In the lab, La4Sb3 (I-43d) shows a formation enthalpy of -832.1 kJ/mol (300 K, direct-reaction isoperibol calorimetry). La4Sb3 in I-43d was studied in r2SCAN+rVV10, where its energy above hull (E$_{hull}$) equals 0.0 meV per atom, its cohesion energy equals 4.95 eV atom⁻¹, its density of states at the Fermi level equals 1.14 per eV per atom, its band value of the electronic specific heat coefficient equals 18.76 mJ/(mol K²), its density ρ equals 6.75 g/cc and its formation energy per atom including spin-orbit coupling equals -1.341 eV atom⁻¹. TiPdGe in P$\bar{6}$2m, no. 189 was studied in r²SCAN, where its lattice vibrational entropy at 50 K equals 8.7 J/(mol K), its lattice vibrational entropy at 100 K equals 30.9 J/(mol K), its lattice vibrational entropy at 200 K equals 70.2 J/(mol K), its lattice vibrational entropy at 298 K equals 97.2 J/(mol K), its lattice vibrational entropy at 600 K equals 147.9 J/(mol K) and its lattice vibrational entropy at 1000 K equals 185.7 J/(mol K). Y$_{6}$RuTe$_{2}$ in P$\bar{6}$2m, no. 189 was studied in r2SCAN+rVV10, where its energy above hull (E$_{hull}$) equals 1 meV per atom, its cohesion energy equals 5.03 eV atom⁻¹, its density of states at the Fermi level equals 0.80 per eV per atom, its band value of the electronic specific heat coefficient equals 16.92 mJ/(mol K²), its density ρ equals 6.16 g/cc and its formation energy per atom including spin-orbit coupling equals -0.830 eV atom⁻¹. Hf2Ti4Sn3N3 in C2/c was studied in r²SCAN, where its energy above hull (E$_{hull}$) equals 50 meV per atom, its cohesion energy equals 5.76 eV atom⁻¹, its density of states at the Fermi level equals 0.58 per eV per atom, its band value of the electronic specific heat coefficient equals 16.4 mJ/(mol K²), its density ρ equals 8.65 g/cc and its formation energy per atom including spin-orbit coupling equals -1.125 eV atom⁻¹. Ba$_{3}$Au$_{3}$Sn$_{8}$ in C2/m, no. 12 was studied in r²SCAN, where its energy above hull (E$_{hull}$) equals 96 meV per atom, its cohesion energy equals 3.53 eV atom⁻¹, its density of states at the Fermi level equals 0.30 per eV per atom, its band value of the electronic specific heat coefficient equals 9.9 mJ/(mol K²), its density ρ equals 7.76 g/cc and its formation energy per atom including spin-orbit coupling equals -0.499 eV atom⁻¹. Ni2FeSbO6 in R3 was studied in r2SCAN+U, where its lattice vibrational entropy at 50 K equals 6 J/(mol K), its lattice vibrational entropy at 100 K equals 31 J/(mol K), its lattice vibrational entropy at 200 K equals 103 J/(mol K), its lattice vibrational entropy at 298 K equals 170 J/(mol K), its lattice vibrational entropy at 600 K equals 319 J/(mol K) and its lattice vibrational entropy at 1000 K equals 440 J/(mol K). Mg$_{2}$Pd$_{8}$P in P4/mmm, no. 123 was studied in r²SCAN, where its energy above hull (E$_{hull}$) equals 6 meV per atom, its cohesion energy equals 4.15 eV atom⁻¹, its density of states at the Fermi level equals 0.44 per eV per atom, its band value of the electronic specific heat coefficient equals 11.3 mJ/(mol K²) and its density ρ equals 9.29 g/cc. MgTaCo$_{4}$Ga$_{2}$ in P4/mmm, no. 123 (+2.25% uniaxial strain parallel to [110]) was studied in PBEsol+DMFT, where its γ$_{el}$ equals 25.288 mJ/(mol K²). Within PBEsol+DMFT, HfCr$_{2}$N in P4/nmm, no. 129 (fixed HfV$_{2}$N cell) is found to have a γ$_{el}$ of 10.820 mJ/(mol K²). Within r²SCAN, Ca2IrPd3Sb4 in P-4m2 is found to have an energy above hull (E$_{hull}$) of 109 meV per atom, a cohesion energy of 4.04 eV atom⁻¹, a density of states at the Fermi level of 0.57 per eV per atom, a band value of the electronic specific heat coefficient of 13.5 mJ/(mol K²), a density ρ of 8.02 g/cc and a formation energy per atom including spin-orbit coupling of -0.660 eV atom⁻¹. ZnInGeAs$_{3}$ in Cm, no. 8 was studied in r2SCAN+rVV10, where its C$_{v}$(50 K) equals 47.4 J/(mol K), its C$_{v}$(100 K) equals 94.2 J/(mol K), its C$_{v}$(200 K) equals 130.8 J/(mol K), its C$_{v}$(298 K) equals 140.4 J/(mol K), its C$_{v}$(600 K) equals 147.0 J/(mol K) and its C$_{v}$(1000 K) equals 148.8 J/(mol K). Tc$_{2}$Ru$_{5}$Ir in Amm2, no. 38 was studied in r²SCAN, where its energy above hull (E$_{hull}$) equals 0.0 meV per atom, its cohesion energy equals 6.52 eV atom⁻¹, its density of states at the Fermi level equals 0.68 per eV per atom, its band value of the electronic specific heat coefficient equals 12.80 mJ/(mol K²), its density ρ equals 13.53 g/cc and its formation energy per atom including spin-orbit coupling equals -0.127 eV atom⁻¹. Zr2In5 in P4/mbm was studied in r²SCAN, where its energy above hull (E$_{hull}$) equals 0.0 meV per atom, its cohesion energy equals 3.70 eV atom⁻¹, its density of states at the Fermi level equals 0.52 per eV per atom, its band value of the electronic specific heat coefficient equals 8.61 mJ/(mol K²) and its density ρ equals 7.57 g/cc. Within r²SCAN, La$_{3}$Au$_{8}$Sn$_{3}$ in C2/m, no. 12 is found to have an energy above hull (E$_{hull}$) of 11 meV per atom, a cohesion energy of 4.19 eV atom⁻¹, a density of states at the Fermi level of 0.38 per eV per atom, a band value of the electronic specific heat coefficient of 12.6 mJ/(mol K²), a density ρ of 12.14 g/cc and a formation energy per atom including spin-orbit coupling of -0.703 eV atom⁻¹. Within r2SCAN+rVV10, Y$_{6}$GaSe$_{4}$ in Cmcm, no. 63 is found to have an energy above hull (E$_{hull}$) of 42 meV per atom, a cohesion energy of 5.27 eV atom⁻¹, a density of states at the Fermi level of 0.52 per eV per atom, a band value of the electronic specific heat coefficient of 13.4 mJ/(mol K²) and a density ρ of 5.58 g/cc. lithium hexafluoroferrate (Li3FeF6) in Pna2$_{1}$, no. 33 was studied in r2SCAN+U, where its lattice vibrational entropy at 50 K equals 10 J/(mol K), its lattice vibrational entropy at 100 K equals 45 J/(mol K), its lattice vibrational entropy at 200 K equals 131 J/(mol K), its lattice vibrational entropy at 298 K equals 206 J/(mol K), its lattice vibrational entropy at 600 K equals 362 J/(mol K) and its lattice vibrational entropy at 1000 K equals 485 J/(mol K). Ca2MnRh4Ge3 in P-4m2 was studied in r²SCAN, where its energy above hull (E$_{hull}$) equals 4 meV per atom, its cohesion energy equals 4.84 eV atom⁻¹, its density of states at the Fermi level equals 0.38 per eV per atom, its band value of the electronic specific heat coefficient equals 8.9 mJ/(mol K²) and its density ρ equals 7.14 g/cc. LaCuZn2 in F-43m was studied in r²SCAN, where its energy above hull (E$_{hull}$) equals 150 meV per atom, its cohesion energy equals 2.87 eV atom⁻¹, its density of states at the Fermi level equals 0.37 per eV per atom, its band value of the electronic specific heat coefficient equals 3.44 mJ/(mol K²) and its density ρ equals 7.18 g/cc. Within PBEsol+DMFT, MoW5Co2 in P-4m2 is found to have a γ$_{el}$ of 32.232 mJ/(mol K²). Within r²SCAN, Gd$_{2}$Ni$_{12}$P$_{7}$ in P$\bar{6}$, no. 174 is found to have an energy above hull (E$_{hull}$) of 0.0 meV per atom, a cohesion energy of 4.96 eV atom⁻¹, a density of states at the Fermi level of 0.47 per eV per atom, a band value of the electronic specific heat coefficient of 23.3 mJ/(mol K²) and a density ρ of 7.95 g/cc. Within PBEsol+DMFT, RhCoP in F-43m is found to have a γ$_{el}$ of 3.765 mJ/(mol K²). Within PBEsol+DMFT, Zr$_{2}$TiVS$_{8}$ in P$\bar{3}$m1, no. 164 (P = 1 GPa) is found to have a γ$_{el}$ of 40.69 mJ/(mol K²). ZrVRu$_{2}$ in P4/mmm, no. 123 was studied in PBEsol+DMFT, where its γ$_{el}$ equals 15.036 mJ/(mol K²). Within r²SCAN, Ti3MnRh2Al3 in P-62m is found to have an energy above hull (E$_{hull}$) of 74 meV per atom, a cohesion energy of 4.98 eV atom⁻¹, a density of states at the Fermi level of 0.46 per eV per atom, a band value of the electronic specific heat coefficient of 9.72 mJ/(mol K²) and a density ρ of 6.15 g/cc.